r2SCAN run on SrNi₂SiGe (I4mm, #107) finished: volume = 17.3 A^3/atom
r²SCAN+U run on LuMn₂O₅ (Pbam, #55) finished: volume = 10.7 A^3/atom [measured: volume = 10.65 Å³/atom (diffraction)]
PET-OMat-S (machine-learned potential) run on D1a WNi₄, +2.4% [110] uniaxial strain finished: volume = 11.8 A^3/atom [measured: unstrained WNi4 (I4/m): volume = 11.67 Å³/atom (diffraction)]
HSEsol run on Cu₂CdGeSe₃Te (Cm, #8) finished: volume = 23.8 A^3/atom